First ionization energy
- Mn: 717 kJ/mol
- Fe: 762 kJ/mol
- Co: 760 kJ/mol
- Ni: 737 kJ/mol